{"compound": "tau7-Fe2Al3Si3", "method": "r2SCAN meta-GGA", "remark": "without LO-TO splitting", "top zone-centre optical mode [cm^-1]": 506}
{"compound": "NaBrF6", "space_group": "R-3m, No. 166", "method": "optB88-vdW", "remark": "without LO-TO splitting", "top zone-centre optical mode [cm^-1]": 552}
{"compound": "BaMnAs", "space_group": "P4/nmm, No. 129", "system": "keeping the BaMnP lattice", "method": "SevenNet-0 (machine-learned potential)", "remark": "without LO-TO splitting", "top zone-centre optical mode [cm^-1]": 266}
{"compound": "K2CsSbO4", "space_group": "I-4, No. 82", "method": "r2SCAN meta-GGA", "remark": "without LO-TO splitting", "top zone-centre optical mode [cm^-1]": 715}
{"compound": "InGa3AlN5", "space_group": "R3m, No. 160", "method": "r2SCAN meta-GGA", "remark": "without LO-TO splitting", "top zone-centre optical mode [cm^-1]": 787}
{"compound": "Zr4SiC2P", "space_group": "P-6m2, No. 187", "method": "GGA-PBEsol", "remark": "without LO-TO splitting", "top zone-centre optical mode [cm^-1]": 536}
{"compound": "Pt16BiP", "space_group": "C2/m, No. 12", "method": "PET-OMat-S (machine-learned potential)", "remark": "without LO-TO splitting", "top zone-centre optical mode [cm^-1]": 301}
{"compound": "BaLa2In2S7", "space_group": "Pbam, No. 55", "method": "r2SCAN meta-GGA", "remark": "without LO-TO splitting", "top zone-centre optical mode [cm^-1]": 332}
{"compound": "SrPd2SiSb", "space_group": "I4mm, No. 107", "method": "HSE06 hybrid DFT", "remark": "without LO-TO splitting", "top zone-centre optical mode [cm^-1]": 269}
{"compound": "Ge2AsS2", "space_group": "C2/m, No. 12", "method": "r2SCAN+rVV10", "remark": "has imaginary modes; without LO-TO splitting", "top zone-centre optical mode [cm^-1]": 348}
{"compound": "WSeS", "space_group": "P-3m1", "method": "r2SCAN+rVV10", "remark": "without LO-TO splitting", "top zone-centre optical mode [cm^-1]": 431, "experiment": "WSeS (Janus 2H-type monolayer, P3m1): highest zone-centre phonon 423 cm⁻¹ (monolayer, 10 K, Raman)"}
{"compound": "CaAl2Te4", "space_group": "Cccm, No. 66", "method": "GGA-PBEsol", "remark": "without LO-TO splitting", "top zone-centre optical mode [cm^-1]": 353}
{"compound": "BaSbAsO6", "space_group": "P312, No. 149", "method": "r2SCAN meta-GGA", "remark": "without LO-TO splitting", "top zone-centre optical mode [cm^-1]": 701}
{"compound": "Ca2RuSbO6", "space_group": "P21/c, No. 14", "method": "r2SCAN meta-GGA", "remark": "without LO-TO splitting", "top zone-centre optical mode [cm^-1]": 666}
{"compound": "NbSe (niobium monoselenide)", "space_group": "P-6m2, No. 187", "method": "r2SCAN meta-GGA", "remark": "without LO-TO splitting", "top zone-centre optical mode [cm^-1]": 266}
{"compound": "MgHg2SeTe2", "space_group": "Immm, No. 71", "method": "r2SCAN meta-GGA", "remark": "without LO-TO splitting", "top zone-centre optical mode [cm^-1]": 194}
{"compound": "TiNi2", "space_group": "Fd-3m, No. 227", "system": "-0.8% uniaxial deformation along [001]", "method": "GGA-PBEsol", "remark": "without LO-TO splitting", "top zone-centre optical mode [cm^-1]": 423}
{"compound": "BaBeAsH", "space_group": "P3m1, No. 156", "method": "MACE-MPA-0 (machine-learned potential)", "remark": "without LO-TO splitting", "top zone-centre optical mode [cm^-1]": 1387}
{"compound": "GaAsSeS3", "space_group": "P1, No. 1", "method": "r2SCAN+rVV10", "remark": "without LO-TO splitting", "top zone-centre optical mode [cm^-1]": 401}
{"compound": "BaPd2S4", "space_group": "P21/m", "method": "r2SCAN meta-GGA", "remark": "without LO-TO splitting", "top zone-centre optical mode [cm^-1]": 469}
{"compound": "La4Rh4PbSi3", "space_group": "I4mm", "system": "on the lattice of Y4Rh4PbSi3", "method": "r2SCAN meta-GGA", "remark": "without LO-TO splitting", "top zone-centre optical mode [cm^-1]": 358}
{"compound": "Li4TaNb3O12", "space_group": "R3, No. 146", "method": "r2SCAN meta-GGA", "remark": "without LO-TO splitting", "top zone-centre optical mode [cm^-1]": 898}
{"compound": "zinc-blende gallium(III) antimonide", "space_group": "F-43m, No. 216", "system": "under +2.25% shear between [110] and [001]", "method": "r2SCAN meta-GGA", "remark": "without LO-TO splitting", "top zone-centre optical mode [cm^-1]": 226, "experiment": "unstrained GaSb (zinc blende, F-43m): highest zone-centre phonon 225.6 cm⁻¹ (Raman scattering)"}
{"compound": "BaMg2Se3", "space_group": "Cmcm, No. 63", "method": "r2SCAN+rVV10", "remark": "without LO-TO splitting", "top zone-centre optical mode [cm^-1]": 344}